First-principles data

A neutral Ru vacancy in Ru3IrO8 in Immm (site 4f at 0.25 0.5 0, Ru-rich) was studied in r2SCAN, where its unrelaxed formation energy E_f equals 6.12 eV and its change in total magnetic moment equals -1.5 Bohr magnetons.
intermetallic Ag3CuAl4 in P4/mmm was studied in HSE06, where its wavenumber of the lowest-lying optical phonon at the Brillouin zone centre (negative if imaginary) equals 28.41 cm⁻¹.
Within r2SCAN, CuVO3 in C2/m is found to have a compression modulus of 107 GPa.
Within r2SCAN, FeNi in R-3m is found to have an elastic shear modulus of 63 GPa and a Young's modulus of 170 GPa.
Within r2SCAN+rVV10, rubidium scandium selenide (RbSc5Se8) in C2/m is found to have a Rb 4p orbital occupancy per atom of 6.0, a centre of gravity of the occupied Rb 4p states with respect to the top of the valence band of -10.99 eV, a Sc 3d orbital occupancy per atom of 1.6, a Se 4p orbital occupancy per atom of 4.8 and a centre of gravity of the occupied Se 4p states with respect to the top of the valence band of -2.20 eV.
Within r2SCAN+rVV10, lanthanum selenide (La2Se3) in Pnma is found to have an rms vibrational amplitude of La in the a direction at 298 K of 0.084 Å, an rms displacement of La along the b axis at 298 K of 0.080 Å, a root-mean-square displacement of lanthanum along the c axis at 298 K of 0.094 Å, an rms vibrational amplitude of Se in the a direction at 298 K of 0.089 Å, an rms displacement of Se along the b axis at 298 K of 0.093 Å and a root-mean-square displacement of selenium along the c axis at 298 K of 0.094 Å.
Pt3Ge in Cmcm was studied in r2SCAN, where its EFG V_zz (Ge) equals -10.1 ×10²¹ V/m², its quadrupole asymmetry parameter for germanium equals 0.19, its magnitude of C_Q(Ge) equals 48.1 MHz and its highest ν_NQR(Ge) equals 7.99 MHz.
Within r2SCAN + SOC, ZnCs2TeS in P21/m is found to have a r²SCAN energy gap with spin-orbit interaction of 2.07 eV.
Within Boltzmann equation in r2SCAN, defect chalcopyrite In2ZnTe4 is found to have a fraction of the phonon thermal conductivity carried by interband tunneling at room temperature (r2SCAN BTE) of 1.00 %, a max-to-min anisotropy ratio of the phonon thermal conductivity at room temperature from r²SCAN BTE calculations of 1.02, a smallest principal value of the lattice thermal conductivity tensor at room temperature from the Boltzmann transport equation with r²SCAN of 3.60 W m⁻¹ K⁻¹, an average phonon linewidth-to-frequency ratio at room temperature from the Boltzmann transport equation with r2SCAN of 1.00 % and an average κ_L at room temperature (BTE, r2SCAN) of 3.62 W m⁻¹ K⁻¹. As measured, it has a thermal conductivity of 2.1 W/(m K) (300 K).
C12H8Eu2N4O14 in C2/c was studied in r2SCAN+rVV10, where its single-crystal elastic constant C44 equals 23.0 GPa, its single-crystal elastic constant C55 equals 10.5 GPa, its single-crystal elastic constant C66 equals 8.4 GPa, its single-crystal elastic constant C15 equals 9.6 GPa, its single-crystal elastic constant C25 equals 0.0 GPa and its single-crystal elastic constant C35 equals -2.5 GPa.
Within LDA, Ga3AlSb4 in Amm2 (-1.2% uniaxial strain along [001]) is found to have a wavenumber of the lowest-lying optical phonon at the Brillouin zone centre (negative if imaginary) of 40.05 cm⁻¹.
Within r2SCAN, sodium uranium titanium selenide (Na2UTiSe4) in P2/m is found to have a VB effective density of states at room temperature of 5.3e+20 per cm³, an energy separation to the next valence band of the same spin of 0.00 eV and a ΔE to VB top of opposite spin of 1.55 eV.